Calculations on tetragonal MgCd3Te4 (space group I-42m) with r2SCAN+rVV10 yield a percent change of axes for 1 percent of volume (a) of 0.34 and a percent change of axes for 1 percent of volume (c) of 0.33.
With r²SCAN, we obtain for the (100) face of orthorhombic neodymium aluminate (NdAlO3) (space group Cmcm) (remark: 4f levels left out) a surface ionization energy of 5.89 eV.
With r²SCAN, we obtain for trigonal BaMnPtO6 (space group P312) a magnetic moment of 0.00 μB per atom.
Calculations on rhombohedral CaAg3Sn3 (space group R-3) with r²SCAN yield an electrons per atom (filled shells, Ag 4d) of 9.8, a band centre from the Fermi level (filled shells, Ag 4d) of -5.14 eV, an electrons per atom (filled shells, Sn 5s) of 1.6, a band centre from the Fermi level (filled shells, Sn 5s) of -7.14 eV, an electrons per atom (filled shells, Sn 5p) of 3.0 and a band centre from the Fermi level (filled shells, Sn 5p) of -2.74 eV.
Calculations on rhombohedral sodium gallate (NaGaO2) (space group R-3m) with r2SCANh yield a formation energy of -2.06 eV per atom.
Calculations on orthorhombic KHgPuSe3 (space group Cmcm) with r2SCAN+rVV10 yield a mean Bader charge (K) of 0.83 e, a mean Bader charge (Hg) of 0.21 e, a mean Bader charge (Pu) of 1.72 e and a mean Bader charge (Se) of -0.92 e.
With r²SCAN, we obtain for VW5Mo4 (space group P4/mmm) a field gradient Vzz (V) of -0.34 ×10²¹ V/m², a field gradient's asymmetry (V) of 0.00, a quadrupole coupling size (V) of 0.422 MHz and a highest NQR line (V) of 0.091 MHz.
With r2SCAN+rVV10, we obtain for monoclinic palladium diselenide (PdSe2) (space group P2_1/c) (remark: without LO-TO splitting) a highest zone-center phonon of 263 cm⁻¹. Experimentally, PdSe2 (orthorhombic puckered pentagonal layered, Pbca) has a highest zone-centre phonon of 271.5 cm⁻¹ (300 K, Raman).